* Ba2ScO3F (I4mm): r2SCAN calculated smallest valence-to-conduction band separation at the same k-point 4.19 eV
* β-beryllium nitride: PBEsol formation enthalpy -1.12 eV per atom; vs expt.: formation enthalpy = -136.5 kcal/mol (β, hexagonal, 298 K)
* amorphous Ga29In29Si29Zn13 oxide: r2SCAN+rVV10 (remark: a learned potential made the glass) density d 4.87 g/cm³
* Hf2NbFe4Ge4 (Immm), without spin polarization: r2SCAN lattice parameter a 3.827 Å, b lattice parameter 6.446 Å, c 12.80 Å, ρ_calc 10.14 g/cm³, average nearest-neighbor distance ⟨dNN⟩ 2.452 Å
* FeCo14Ni (Amm2): r2SCAN ⟨V_Bader⟩(Fe) 10.4 Å^3, ⟨V_Bader⟩(Co) 10.8 Å^3, ⟨V_Bader⟩(Ni) 11.0 Å^3
* MgTiAgAu (F-43m): r2SCAN interband contribution to ε2 at 0.5 eV 61, interband contribution to ε2 at 0.75 eV 54, interband contribution to ε2 at 1 eV 37, interband contribution to ε2 at 1.25 eV 25, interband contribution to ε2 at 1.5 eV 19, interband contribution to ε2 at 2 eV 14
* Zr2InN (R3m): HSE06 cell volume per atom 17.3 Å³ per atom
* 2H epsilon-gallium selenide, Sb_Se center, crystallographic position 2i, (x, y, z) = (2/3, 1/3, 0.15): r2SCAN+rVV10 with HSE06 band edges PL band width W(300 K) for electron capture by the 0 state 0.27 eV
* BaSn (Cmcm): r2SCAN + spin-orbit coupling (remark: The undoped crystal's own electrons and holes change the coefficient by 10 μV/K or more up to 10²⁰ per cm³ at 300 K, up to 10²⁰ at 600 K and up to 10²¹ at 900 K, and the second set's often at heavier doping and lower temperature too. Those values, of which some even have their sign reversed, hang on the overlap, and on giving electrons and holes the same relaxation time. r2SCAN can close a real gap. HSE06 gives these bands no gap) intrinsic S at T = 300 K (DOS scattering model) 20 μV/K, intrinsic S at T = 600 K (DOS scattering model) 43 μV/K, intrinsic S at T = 900 K (DOS scattering model) 46 μV/K
* TeSe2 (R-3m), sheet, 2-layer: HISS surface electron affinity χ 5.09 eV
* MgAl2Si2 (P-3m1): r2SCAN Vzz at the Mg nucleus 0.11 ×10²¹ V/m², EFG asymmetry parameter η at the Mg site 0.00, size of the Mg NMR quadrupolar coupling CQ 0.530 MHz, max. NQR freq. (Mg) 0.159 MHz, Vzz at the Al nucleus 0.59 ×10²¹ V/m², EFG asymmetry parameter η at the Al site 0.00
* YCuTe2 (P3m1), Cu_Y center, in the growth environment that most promotes this defect: r2SCAN+rVV10 with HSE06 band edges (remark: further charges may be stable) formation energy in the 0 charge state with the Fermi level at the valence band maximum 1.37 eV, formation energy in the -1 charge state with the Fermi level at the valence band maximum 1.39 eV, formation energy in the -2 charge state with the Fermi level at the valence band maximum 1.47 eV
* La2AuGaTe5 (Cmc21): r2SCAN+rVV10 bulk modulus B 44 GPa
* Aurivillius-phase strontium bismuth niobate (Cmc21): r2SCAN electronic contribution to the dielectric constant 5.43, ionic contribution to the dielectric constant 90.2, RI 2.33, double refraction 0.026, below-bandgap Fresnel reflectance 0.160, electronic polarizability volume 27.7 Å³ per formula unit
* ordered CuCNSe0.5S0.5 (P3m1), 1/1 superlattice: MACE-MPA-0 (machine-learned potential) cell volume per atom 18.9 Å³ per atom
* HfSi on InP(110): r2SCAN with HSE06 band edges (remark: this method failed a lab check: a barrier's change between two contacts on one III–V crystal; this method failed a lab check: a barrier's change between two nitrides or other such compounds on Si or Ge) Ec − EF at the interface 0.40 eV, EF − Ev at the interface 0.94 eV
* ZnSnAsP (I212121), evaluated at temperature T = 300 K: r2SCAN a-axis lattice thermal conductivity 24 W/mK, lattice thermal conductivity along the b axis 25 W/mK, phonon thermal conductivity parallel to c 23 W/mK; vs expt.: ZnSnAsP (alloy, I-42d): thermal conductivity = 2.3 W/(m K) (300 K, flash thermal diffusivity)
* C9H7NaO7 (P-1): r2SCAN+rVV10 B/G ratio 2.24, compressional wave velocity 4.77 km/s, transverse speed of sound 2.52 km/s, Debye velocity 2.82 km/s, characteristic Debye temperature Θ 396 K, amorphous limit of the lattice thermal conductivity 1.2 W/mK
* Hf3Sb (Pm-3n): PET-MAD-S 1.6 (machine-learned potential) min. optical phonon freq. at Γ (imag. as negative) 65.80 cm-1
* C6H14O2S2 (P-1): r2SCAN+rVV10 modulus of rigidity 6.1 GPa, elastic modulus (E) 16.0 GPa, Poisson ratio (ν) 0.30, ρ_calc 1.42 g/cm³, bulk modulus under hydrostatic loading 12.2 GPa, universal anisotropy index A^U 5.5
* I-42d AgAlTe2(110) on I-42d ZnSnSb2(110): r2SCAN+rVV10 with HSE06 band edges (remark: not checked against measurements) hole barrier from AgAlTe2 into ZnSnSb2 -0.90 eV, electron barrier from ZnSnSb2 into AgAlTe2 0.70 eV
* MgMnC2O6 (R-3), biaxially strained by -1% in the (10-10) plane: HSE06 min. optical phonon freq. at Γ (imag. as negative) 177.2 cm-1
* CoRh2Se2 (Ibam): r2SCAN closest Co–Se contact distance 2.36 Å, closest Rh–Se contact distance 2.39 Å
* Ba2Co2ClF7 (P21/m), at 300 K: r2SCAN+U a-axis κph within one 100 nm crystallite 0.81 W/mK, lattice thermal conductivity along the b axis within a single 100 nm grain 1.4 W/mK, lattice thermal conductivity along the c axis within a single 100 nm grain 0.94 W/mK